Computed values

We ran GW (G0W0 from r²SCAN) on SrRu2O6 (P63/mcm) and found that its computed E_g is 1.57 eV. Measurements on SrRu2O6 (P-31m) find a band gap of 0.4 eV (single crystal, 10 K, Ru L3 RIXS).
We ran r²SCAN shifted to the HSE06 gap on BaLaCuS3 (Pnma) and found that its n_a(589 nm) is 2.59, its refractive index for 589 nm light polarised parallel to the b-axis is 2.70 and its refractive index n_c at 589 nm is 2.72.
When Na3Mg2FeO6 (C2/m) is calculated with r²SCAN+U, the E_f is -2.07 eV atom⁻¹.
When CaAl4O7 (C2/c) is calculated with r2SCAN meta-GGA, the electron effective mass at 23° from the a axis is 0.43 m0, the conduction-band effective mass along b is 0.45 m0 and the electron effective mass at 23° from the normal to the ab plane is 0.45 m0.
We ran r2SCAN meta-GGA on CaNiRhGa2 (I-4m2) (remark: metallic, and in good metals electrons carry most of the heat) and found that its electronic part of the thermal conductivity at 300 K derived from the electrical resistivity via the W–F law is 43 W m-1 K-1, its Pugh's ratio B/G is 2.27, its longitudinal sound velocity is 4.78 km s⁻¹, its transverse elastic wave velocity v_t is 2.52 km s⁻¹, its average elastic wave velocity v_m is 2.81 km s⁻¹, its θ_Debye is 324 K and its minimum phonon thermal conductivity is 0.82 W m-1 K-1.
When Na2ZrSnS4 (P2/m) is calculated with r2SCAN meta-GGA, the volume per atom is 22.0 Å³/atom.
When CsSiF5 (Imm2) is calculated with r2SCAN meta-GGA, the E_f is -3.36 eV atom⁻¹.
We ran MACE-MPA-0 (machine-learned potential) on ordered Ag2Ga2.5Al0.5 (P4/mmm) (remark: without LO-TO splitting) and found that its maximum zone-center phonon frequency (no LO-TO splitting) is 188 cm⁻¹.